Simulation summary

The 121Sb Mössbauer resonance in Ba3GaSb (C2/m) was studied in r2SCAN+rVV10, where its Sb IS vs. InSb equals 1.04 mm/s, its quadrupolar coupling constant at the Sb nucleus equals -1.71 mm/s, its electric field gradient V_zz at Sb equals 3.90 ×10²¹ V/m² and its EFG asymmetry parameter η at the Sb site equals 0.25.
Ni9In2Sn (P4/mmm) was studied in SOGGA, where its D(E) averaged from about 0.4 eV below to about 0.4 eV above E_F equals 1.255 states/eV per atom and its maximum atom-resolved spin moment equals 0.000 μB.
Sc4AsTe2Se (P2/m) was studied in DFT-r2SCAN, where its C46 equals 18.5 GPa.
Within PET-OMat-S (machine-learned potential), MgGa2Te4 (Aem2) is found to have a mean atomic volume of 33.4 Å^3/atom.
Within DFT-r2SCAN, Ca2YW2O8(AsO4) (I4_1/a) is found to have a mean on-site force constant Φ_ii of Ca of 112 N/m, a mean on-site force constant Φ_ii of Y of 225 N/m, a mean on-site force constant Φ_ii of W of 958 N/m, a mean on-site force constant Φ_ii of As of 733 N/m and a mean on-site force constant Φ_ii of O of 268 N/m.
Within r2SCAN+rVV10, glassy (Al2O3)0.69(Y2O3)0.31 (remark: a learned potential made the glass) is found to have an electronic dielectric constant of 3.14 and a static dielectric constant of 12.5.
Within DFT-r2SCAN, TiNb4In (Cmmm) is found to have a number of electrons in occupied 3d states per Ti atom of 2.8, a titanium 3d band centre (filled states only, Fermi level at zero) of -1.26 eV, a number of electrons in occupied 4d states per Nb atom of 4.3, a niobium 4d band centre (filled states only, Fermi level at zero) of -1.69 eV, a number of electrons in occupied 5s states per In atom of 1.1 and an indium 5s band centre (filled states only, Fermi level at zero) of -6.30 eV.
MgZnTeS (P3m1) was studied in DFT-r2SCAN, where its shear modulus equals 21 GPa and its Young modulus equals 56 GPa.
Within r2SCAN+rVV10, Cs2MnP2Se6 (P2_1/c) is found to have an average Bader charge of Cs of 0.82 e, an average Bader charge of Mn of 1.18 e, an average Bader charge of P of 0.43 e and an average Bader charge of Se of -0.61 e.
beta-AuSe (C2/m) was studied in DFT-r2SCAN, where its worst-axis ρ_0λ equals 383 ×10⁻¹⁶ Ω m².
An As substitutional on S in BaIn2S2Se2 (Cccm) (1 out of 8) was studied in DFT-PBEsol, where its energy of substitution equals 2.29 eV.
Sr2AlSbSe5 (Cmc2_1) was studied in r2SCAN+rVV10, where its bulk modulus B equals 45 GPa.
ThPaNi2As2 (P-3m1) was studied in DFT-r2SCAN, where its electric field gradient V_zz at Th equals -2.63 ×10²¹ V/m², its EFG asymmetry parameter η at the Th site equals 0.00, its unsigned quadrupole coupling constant (QCC) of Th equals 198 MHz, its frequency of the uppermost Th NQR line equals 59.4 MHz, its electric field gradient V_zz at Ni equals 0.30 ×10²¹ V/m² and its EFG asymmetry parameter η at the Ni site equals 0.00.
Within r2SCAN+rVV10, SrGeTe3 (P21/c) is found to have a number of electrons in occupied 4s states per Ge atom of 1.4, an occupied Ge 4s band centre relative to the VBM of -9.31 eV, a number of electrons in occupied 4p states per Ge atom of 2.5, a number of electrons in occupied 5s states per Te atom of 1.8, an occupied Te 5s band centre relative to the VBM of -10.58 eV and a number of electrons in occupied 5p states per Te atom of 4.6.
Ba2Rh3 (Cmce) was studied in DFT-r2SCAN, where its unscreened Drude plasma energy equals 2.95 eV, its lowest principal unscreened plasma frequency equals 0.96 eV, its lowest plasmon excitation energy equals 9.35 eV, its fraction of incident sunlight absorbed by an opaque specimen equals 43 %, its visible light transmittance of a 10 nm film equals 29 % and its hyperbolic window width equals 0.00 eV.
Within r2SCAN+rVV10 shifted to the HSE06 gap, SrPbSn2Br8 (P2/m) is found to have an E_onset (direct absorption, α = 1/μm) of 3.35 eV, a theoretical offset of the absorption onset above the band gap of 0.46 eV, an E_onset (direct absorption, α = 10/μm) of 3.51 eV, a direct absorption coefficient at 589 nm of 0.00 per μm and an ideal solar cell efficiency for a 0.5 μm thick absorber with direct absorption only of 1.8 %.
Within DFT-r2SCAN, ErCu4Au (F-43m) is found to have a density of states at the Fermi level of 0.54 per eV per atom.
Sr2SnGe (Amm2) was studied in DFT-r2SCAN, where its unscreened Drude plasma energy equals 2.50 eV, its lowest principal unscreened plasma frequency equals 1.64 eV, its lowest plasmon excitation energy equals 11.58 eV, its fraction of incident sunlight absorbed by an opaque specimen equals 61 %, its visible light transmittance of a 10 nm film equals 25 % and its hyperbolic window width equals 0.00 eV.
Within DFT-r2SCAN, TaVI6 (R3) is found to have a shear modulus of 6 GPa and a Young modulus of 13 GPa.
Electron self-trapping in Ba2MgBi2 (Cmc2_1) was studied in r2SCAN+rVV10 (remark: no self-trapped carrier was found), where its energy gain of the trapped state over the delocalized state equals 0.00 eV.
Within MEAM (force field), Ti3Co (Immm) (remark: doubtful: it relaxed to a cell whose proportions differ from the given one's by over 8%; without LO-TO splitting) is found to have a highest optical phonon frequency at Γ of 320 cm-1.
Hg5ZnS2Te4 (P3m1) was studied in DFT (LDA) (remark: doubtful: it includes the strain energy of another functional's geometry), where its formation energy equals -0.19 eV per atom.
Within r2SCAN+U, MgV6O15 (P1) is found to have a shear modulus of 43.5 GPa, a Young modulus of 113 GPa, a lateral contraction ratio ν of 0.30, a theoretical density of 3.69 g/cm3, a bulk modulus under hydrostatic loading of 85.0 GPa and a universal anisotropy index A^U of 0.92.
Ta2NiS5 (Cmcm) was studied in DFT-HSE06, where its theoretical smallest valence-to-conduction band separation at the same k-point equals 0.43 eV, its theoretical band gap in the presence of spin-orbit coupling equals 0.44 eV and its theoretical minimum vertical band gap in the presence of SOC equals 0.44 eV. Experimentally, it has an optical gap of 0.27 eV (for direct transitions, at an unstated temperature, by infrared spectroscopy, on a single crystal) and a band gap of 0.27 eV (orthorhombic layered Cmcm, single crystal, infrared spectroscopy).